Calculated properties

Q: What does r²SCAN give for UReB<sub>3</sub> (P6<sub>3</sub>/mmc)?
A: The average Bader volume per U atom is 16.2 Å³, the average Bader volume per Re atom is 14.4 Å³ and the average Bader volume per B atom is 8.7 Å³.

Q: What does r²SCAN give for PtGaO<sub>4</sub> (I4<sub>1</sub>md)?
A: The calculated E<sub>g</sub> (with SOC) is 0.00 eV.

Q: What does r²SCAN + spin-orbit coupling give for Cs<sub>3</sub>HBr<sub>2</sub> (P-3m1)?
A: The hole-band spin splitting is 0.00 meV, the linear spin-splitting coefficient for holes is 0.00 eV Å, the energy separation of the spin-split conduction bands is 0.00 meV and the CB spin-splitting coefficient α is 0.00 eV Å.

Experiment gives unstrained CdF2 (Fm-3m) a smallest direct gap of 8.4 eV.
Task: estimate the DD-r²SCANH result for fluorite CdF2 (Fm-3m) (-1.5% uniaxial strain along [111]).
Answer: calculated E<sub>g</sub>^dir 7.964 eV

Task: estimate the HSE result for the (100) facet of CoNi<sub>3</sub>Cu<sub>2</sub> (Pmn2<sub>1</sub>) (t<sub>film</sub> = 6.2 Å).
Answer: calculated band-gap energy 0.00 eV

Task: estimate the HSE result for the N self-interstitial (N<sub>i</sub>) in Sr<sub>2</sub>NbN<sub>3</sub> (C2/c) (remark: further charges may be stable).
Answer: (3+/+) defect level above the top of the valence band 0.40 eV, (3+/+) defect level below the bottom of the conduction band 2.96 eV, (+/0) defect level above the top of the valence band 1.06 eV, (+/0) defect level below the bottom of the conduction band 2.30 eV, (0/-) defect level above the top of the valence band 2.27 eV and (0/-) defect level below the bottom of the conduction band 1.09 eV

Task: estimate the r²SCAN+rVV10 result for TlAgHfSe2S (P21/m).
Answer: E<sub>hull</sub> 0.0 meV per atom, cohesive energy of the solid 4.45 eV atom⁻¹, calculated density 7.84 g/cm3 and heat of formation with spin-orbit effects included -0.977 eV atom⁻¹

Task: estimate the r²SCAN+rVV10 result for NaCl-type SmBi.
Answer: shear modulus μ 36 GPa and elastic modulus 89 GPa

Q: What does r²SCAN + spin-orbit coupling give for p-type carriers in IrPTe (P2<sub>1</sub>3) (remark: The undoped crystal's own electrons and holes change the coefficient by 10 μV/K or more up to 10¹⁸ per cm³ at 900 K, and the second set's often at heavier doping and lower temperature too. Those values hang on the gap, and on giving electrons and holes the same relaxation time. r2SCAN usually makes a gap too narrow. HSE06 gives these bands a gap of 1.45 eV)?
A: The largest ratio of power factor to scattering time at 300 K with a thermopower of at least 100 μV/K in magnitude is 17 ×10¹⁰ W/(m K² s).

Task: estimate the GGA-PBEsol result for TaPd<sub>2</sub> (Immm) (under uniaxial strain of -2.25% in the [001] direction, other dimensions fixed).
Answer: density of electronic states g(E) within roughly 0.2 eV on either side of the Fermi level 0.573 states/eV per atom, mean magnitude of the group velocity on the Fermi surface 5.347 10⁵ m/s, ΔE vs. the undeformed cell 9.952 meV per atom and uniaxial normal stress (compression negative) -9.707 GPa

Q: What does r²SCAN give for Ga<sub>2</sub>AlAs<sub>2</sub>Sb<sub>5</sub> (R3m)?
A: The density of electronic states g(E) within roughly 0.2 eV on either side of the Fermi level is 0.125 states/eV per atom.

Q: What does r²SCAN+rVV10 give for CH<sub>4</sub>AgClN<sub>2</sub>S (Pbca)?
A: The c-axis hole effective mass is 1.4 mₑ, the m*<sub>h</sub>,a is 2.2 mₑ and the hole effective mass along the b axis is 30 mₑ.

Q: What does rev-vdW-DF2 give for Bi at the Te position (BiTe) in TaW<sub>3</sub>Se<sub>7</sub>Te (P3m1) (1/4 substitution)?
A: The density of electronic states g(E) within roughly 0.4 eV on either side of the Fermi level is 0.193 states/eV per atom.

Task: estimate the r²SCAN result for In<sub>4</sub>Ga<sub>2</sub>Bi (Cmmm).
Answer: interband contribution to ε<sub>2</sub> at 3 eV 8.3 and interband contribution to ε<sub>2</sub> at 5 eV 2.1

Task: estimate the r²SCAN result for CuAlCl<sub>4</sub> (P-42c) (evaluated at temperature T = 300 K).
Answer: κ<sub>L</sub> along a 0.50 W m-1 K-1, lattice thermal conductivity along [010] 0.50 W m-1 K-1 and lattice thermal conductivity along [001] 0.73 W m-1 K-1

Q: What does r²SCAN give for Gd<sub>2</sub>Ti<sub>2</sub>O<sub>7</sub> pyrochlore?
A: The ratio of bulk modulus to shear modulus is 1.88, the longitudinal sound velocity v<sub>L</sub> is 7.23 km/s, the shear wave velocity is 4.03 km/s, the Debye sound velocity v<sub>D</sub> is 4.49 km/s, the Debye characteristic temperature is 584 K and the amorphous limit of the lattice thermal conductivity is 1.6 W m-1 K-1.

Q: What does GGA-PBEsol give for ordered MgAu<sub>2</sub>Se<sub>0.5</sub>S<sub>3.5</sub> (P1)?
A: The transverse wave speed c<sub>T</sub> in a polycrystalline solid is 1.995 km/s and the Debye temperature Θ<sub>D</sub> from the average sound velocity is 248.5 K.

Task: estimate the r²SCAN+U result for RbHgPuCl6 (P-31c).
Answer: magnetization M 0.56 Bohr magnetons per atom

Task: estimate the r²SCAN+rVV10 result for BaZnOTe (P6<sub>3</sub>mc).
Answer: E<sub>hull</sub> 48 meV per atom, cohesive energy of the solid 4.16 eV atom⁻¹, calculated density 5.67 g/cm3 and heat of formation with spin-orbit effects included -1.837 eV atom⁻¹

Task: estimate the r²SCAN with HSE06 band edges result for Tm on Bi's site in SrBiO2Br (Cmcm) (in the growth that favours it most).
Answer: ΔH<sub>f</sub> (E<sub>F</sub> = E<sub>VBM</sub> + E<sub>g</sub>/2) 0.94 eV

Q: What does GGA-PBEsol give for Cd at the Zn position (CdZn) in FeIr<sub>2</sub>Zn (P4/mmm) (1/8 substitution)?
A: The cell length a is 2.717 Å, the c lattice constant is 7.192 Å, the average of the 12 shortest interatomic distances from the doping site is 2.751 Å and the relative change in volume per atom is 1.314 %.

Q: What does r²SCAN+rVV10 give for SrCaSeS (R3m) (at 600 K)?
A: The κ<sub>L</sub> along a is 3.5 W m-1 K-1, the lattice thermal conductivity along [010] is 3.5 W m-1 K-1 and the lattice thermal conductivity along [001] is 3.3 W m-1 K-1.

Task: estimate the r²SCAN+U result for the (100) surface of BaDy2NiO5 (Immm) (ending in BaDy2NiO5 over BaDy2NiO5, from the bulk band edges) (remark: 4f levels left out).
Answer: surface EA 1.29 eV

Q: What does r²SCAN give for Mn<sub>2</sub>Hf<sub>3</sub>S<sub>8</sub> (C2/m)?
A: The cohesive energy with SOC is 5.24 eV atom⁻¹.

Task: estimate the r²SCAN result for Al2Ge2O7 (C2/c) (at 600 K).
Answer: κ<sub>lat</sub> 5.7 W m-1 K-1, isotopically pure lattice thermal conductivity 5.7 W m-1 K-1, κ<sub>L</sub> at 100 nm grain size 4.1 W m-1 K-1, lattice component of thermal diffusivity 1.8 mm²/s, volumetric specific heat at constant volume 3.19 MJ/(m³ K) and anharmonic phonon line width in % of frequency (heat-capacity-weighted average) 2.9

Q: What does r²SCAN give for Lu<sub>2</sub>CuO<sub>4</sub> (I4/mmm)?
A: The magnetization M is 0.00 Bohr magnetons per atom.

Task: estimate the r²SCAN + spin-orbit coupling result for Ag5BiF8 (I-4m2) (remark: The holes are so heavy that they may hop rather than move in bands, which the calculation assumes).
Answer: ratio of a-axis electrical conductivity to relaxation time at 900 K without doping 0.00028 ×10¹⁸ per Ω m s and relaxation-time-normalized electrical conductivity of the undoped crystal parallel to the c axis at 900 K 0.00016 ×10¹⁸ per Ω m s

Task: estimate the r²SCAN result for Sr<sub>2</sub>InO<sub>3</sub>F (P4/nmm).
Answer: number of electrons in occupied 5s states per In atom 0.5, In 5s-band center vs. VBM (occupied states) -5.32 eV, number of electrons in occupied 5p states per In atom 0.7, In 5p-band center vs. VBM (occupied states) -3.24 eV, number of electrons in occupied 2p states per O atom 5.2 and O 2p-band center vs. VBM (occupied states) -1.85 eV

Task: estimate the r²SCAN result for MgRu2Zn (P4mm).
Answer: reflectivity (450 nm) 61 %, reflectivity (550 nm) 63 %, reflectivity (633 nm) 66 % and reflectivity (650 nm) 66 %

Task: estimate the phonons alone in r²SCAN, at 300 K result for YPd<sub>7</sub>As<sub>2</sub> (I4/mmm).
Answer: r2SCAN electron mean free path at 300 K, including any spin-orbit correction 9.1 nm and electron-phonon resistivity ρ<sub>e</sub>-ph at T = 300 K 26.70 uOhm cm

Q: What does r²SCAN give for TiNbB<sub>4</sub> (P6/mmm)?
A: The absolute value of eQV_zz/h at the niobium nucleus is 31.6 MHz, the highest NQR transition frequency for Nb is 5.27 MHz, the EFG V<sub>zz</sub> (B) is 0.18 ×10²¹ V/m², the (V<sub>xx</sub> − V<sub>yy</sub>)/V<sub>zz</sub> at the B site is 0.00, the absolute value of eQV_zz/h at the boron nucleus is 0.172 MHz and the highest NQR transition frequency for B is 0.086 MHz.

Q: What does r²SCAN give for RbIrPoO6 (P312)?
A: The average on-site plus induced spin moment μ<sub>s</sub> per Ir is 2 μ_B.